Computed values

## TaNiRuPd (space group Pmmm)
r²SCAN results
imaginary part of the dielectric constant due to interband transitions at 3 eV: 26
imaginary part of the dielectric constant due to interband transitions at 5 eV: 8.1

## In$_2$GaSb$_3$ (indium gallium antimonide) (space group P3m1, No. 156)
MACE-MPA-0 (machine-learned potential) results
lowest ω$_{opt}$(Γ) (< 0 if imaginary): 23.25 cm⁻¹

## BaHfSi3O9 (space group P-6c2), v_O, site 6k at 0.42 0.28 0.25
r²SCAN with HSE06 band edges results
no-phonon line energy for electron trapping by the defect in charge state +2: 3.52 eV
reorganization energy for electron capture by the q = +2 defect: 2.17 eV
mean phonon energy of the q → q − 1 electron-capture transition with q = +2: 42 meV
HR factor S, lower limit (e⁻ capture, charge state +2): 52.0
classical barrier for nonradiative electron capture in the +2 charge state: 0.21 eV
PL band maximum ħω_max for radiative capture of a CBM electron in charge state +2: 1.35 eV

## fluorite plutonium dioxide, P on the O site (PO), 3.12% P substitution
HSE06 results
total spin magnetic moment of the cell: 63 Bohr magnetons
max. atomic spin moment m$_s$: 3.623 Bohr magnetons

## Sr19Cu19O41 (space group Cmmm)
r²SCAN results
magnetic moment per atom: 0.01 μB per atom

## Ho-Co-Ga compound Ho$_6$Co$_2$Ga (space group Immm, No. 71)
r²SCAN results
shear modulus: 31.8 GPa
E: 80.7 GPa
transverse contraction ratio: 0.27
crystallographic density D$_x$: 9.18 g cm⁻³
modulus of hydrostatic compression: 58.0 GPa
universal elastic anisotropy (A$_U$): 0.05

## Sn2PtSe6 (space group P-31m), +1.5% biaxial strain in the (0001) plane, other dimensions held
rVV10 results
remark: without LO-TO splitting
top zone-centre optical mode: 206 cm⁻¹

## 1L-antimonene/Fe(110)
r²SCAN+rVV10 results
W$_{ad}$ (unrelaxed): 1.673 J/m^2
equilibrium interlayer distance d$_{eq}$: 2.359 Å
WF of the contact: 5.028 eV
sheet-induced vacuum level shift: -0.674 eV

## Rb$_2$W$_2$O$_7$ (rubidium ditungstate) (space group P2$_1$/c, No. 14)
r²SCAN results
electric field gradient V$_{zz}$ at Rb: -3.73 ×10²¹ V/m²
η of the EFG at Rb: 0.62
magnitude of e²qQ/h at the Rb site: 12.0 MHz
position of the highest-frequency peak in the rubidium NQR spectrum: 6.39 MHz
electric field gradient V$_{zz}$ at W: 19.6 ×10²¹ V/m²
η of the EFG at W: 0.94

## C$_{30}$H$_{22}$F$_{10}$N$_2$O$_4$ (space group P$\bar{1}$, No. 2)
r²SCAN+rVV10 shifted to the HSE06 gap results
long-wavelength limit of the optical refractive index n$_∞$: 1.74
electronic dielectric constant: 3.01
real refractive index (589 nm): 1.79
optical anisotropy Δn in the long-wavelength limit: 0.436
birefringence (λ = 589 nm): 0.524
constringence: 15

## cubic silicon nitride
r²SCAN+rVV10 results
mean atomic volume: 8.2 Å³ per atom
experiment: Si3N4 (P63/m): volume 10.39 Å³/atom (150 K, diffraction)

## Ruddlesden–Popper Sr$_3$Ti$_2$O$_7$, La on the Sr site (LaSr), at (0, 0, 0.18) on a 4e lattice site
r²SCAN with HSE06 band edges results
remark: Its formation energy is below zero at every Fermi level, so either the crystal takes up this defect in bulk, or a competing phase that would limit it isn't listed
(0/1+) charge transition level above the VBM: 3.44 eV
(0/1+) charge transition level below the CBM: 0.00 eV